Computed values

According to DFT (r2SCAN), IrGa2O6 (space group Pnnm) has a lattice constant a of 4.501 angstrom, a lattice parameter b of 5.165 angstrom, a c-axis lattice parameter of 8.357 angstrom, a calculated density of 7.311 g/cm^3, a mean NN distance of 1.933 angstrom and a shortest bond length from Ir to its first coordination sphere of 1.925 angstrom.
At the DFT (r2SCAN) level, tin incorporated on the zirconium sublattice (SnZr) in Hf<sub>3</sub>ZrO (space group R-3m) (1 of 7 replaced) shows a lattice constant a of 6.369 angstrom, a c-axis lattice parameter of 7.815 angstrom, an avg. dopant–NN distance (12 neighbors) of 3.187 angstrom and a relative variation of the volume per atom of -0.147 %.
According to DFT (r2SCAN), copper incorporated on the zinc sublattice (CuZn) (site 1 of 3) in ordered Mg<sub>0.5</sub>Zn<sub>0.5</sub>S<sub>0.5</sub>Se<sub>0.5</sub> (space group Cm) (1 of 9 replaced) has a lattice constant a of 14.83 angstrom, a lattice parameter b of 4.004 angstrom, a c-axis lattice parameter of 9.501 angstrom, an avg. dopant–NN distance (4 neighbors) of 2.392 angstrom and a relative variation of the volume per atom of -0.470 %.
Experimentally, unstrained CaCuO2 (P4/mmm) has a = 3.853, c = 3.177 Å (powder). According to DFT (r2SCAN), infinite-layer CaCuO<sub>2</sub> (+0.8% equibiaxial strain in (110)) has a lattice constant a of 3.843 angstrom, a c-axis lattice parameter of 3.189 angstrom, a calculated density of 4.782 g/cm^3, a mean NN distance of 2.065 angstrom, a shortest bond length from Cu to its first coordination sphere of 1.921 angstrom and a longest center-to-vertex distance in the Cu coordination polyhedron of 1.921 angstrom.
According to DFT (r2SCAN), Ba<sub>2</sub>MgIn<sub>3</sub> (space group Cm) (-0.75% equibiaxial strain in (001)) has a lattice constant a of 12.20 angstrom, a lattice parameter b of 5.196 angstrom, a c-axis lattice parameter of 8.621 angstrom, a calculated density of 5.442 g/cm^3, a mean NN distance of 3.199 angstrom and a shortest bond length from Ba to its first coordination sphere of 3.543 angstrom.
According to DFT (r2SCAN), AuCu4 (space group C2/m) has a lattice constant a of 8.317 angstrom, a lattice parameter b of 3.683 angstrom and a c-axis lattice parameter of 5.881 angstrom.
At the r2SCAN+D3(BJ) level, C6Br3F3 (space group C2/c) (remark: doubtful) shows a lattice constant a of 10.07 angstrom and a c-axis lattice parameter of 7.065 angstrom.
According to DFT (r2SCAN), Ti<sub>2</sub>Sn (space group I4/mmm) has a lattice constant a of 3.471 angstrom, a c-axis lattice parameter of 9.076 angstrom, a calculated density of 6.513 g/cm^3 and a mean NN distance of 2.867 angstrom.
According to DFT (r2SCAN), V<sub>3</sub>Mo<sub>5</sub> (space group P4/mmm) (pressure: 16 GPa) has a lattice constant a of 3.024 angstrom, a c-axis lattice parameter of 12.09 angstrom, a calculated density of 9.503 g/cm^3, a mean NN distance of 2.611 angstrom, a shortest bond length from Mo to its first coordination sphere of 2.604 angstrom and a longest center-to-vertex distance in the Mo coordination polyhedron of 2.639 angstrom.
Experimentally, HgN3 (P21/c) has a = 3.579 Å (diffraction, on the paper's own axes). At the r2SCAN+D3(BJ) level, HgN<sub>3</sub> (space group P2<sub>1</sub>/c) shows a lattice constant a of 3.515 angstrom, a lattice parameter b of 12.54 angstrom, a c-axis lattice parameter of 6.239 angstrom, a calculated density of 6.252 g/cm^3, a mean NN distance of 1.427 angstrom and a cell angle beta (conventional cell) of 110.4 deg.
In experiments on Fe2B (I4/mcm), a = 5.078, c = 4.249 Å (tetragonal). At the PBE0 level, tetragonal Fe<sub>2</sub>B shows a lattice constant a of 5.108 angstrom and a c-axis lattice parameter of 4.305 angstrom.
At the hybrid DFT (HSE06) level, Li<sub>2</sub>MgI<sub>4</sub> (space group Cmmm) shows a lattice constant a of 8.549 angstrom, a lattice parameter b of 12.02 angstrom, a c-axis lattice parameter of 4.201 angstrom, a calculated density of 4.201 g/cm^3 and a mean NN distance of 2.942 angstrom.
According to DFT (r2SCAN), ordered MgSe<sub>0.5</sub>Te<sub>0.5</sub> (space group P4/mmm) has a lattice constant a of 4.057 angstrom and a c-axis lattice parameter of 5.717 angstrom.
Experiment gives Cu2ZnSiS4 (Pc) a = 6.134 Å (synchrotron powder X-ray diffraction, on the paper's own axes). Experiment gives unstrained Cu2ZnSiS4 (α, orthorhombic) a density of 3.94 g/cm³ (experimental density). According to hybrid DFT (HSE06), Cu2ZnSiS4 (space group Pc) (-0.5% uniaxial strain along [100]) has a lattice constant a of 6.113 angstrom, a lattice parameter b of 6.420 angstrom, a c-axis lattice parameter of 9.640 angstrom, a calculated density of 3.957 g/cm^3, a mean NN distance of 2.203 angstrom and a shortest bond length from Cu to its first coordination sphere of 2.305 angstrom.
According to HSE06+D3, YScH<sub>2</sub>ClI<sub>3</sub> (space group P3m1) has a lattice constant a of 3.822 angstrom, a c-axis lattice parameter of 30.15 angstrom, a calculated density of 4.807 g/cm^3 and a mean NN distance of 2.577 angstrom.
In the lab, Mg2SiO4 (Pnma) shows a = 10.192, b = 5.978, c = 4.752 Å (diffraction, on the paper's own axes). At the BLYP level, forsterite (Mg2SiO4) (space group Pnma) shows a lattice constant a of 10.398 angstrom, a lattice parameter b of 6.078 angstrom and a c-axis lattice parameter of 4.824 angstrom.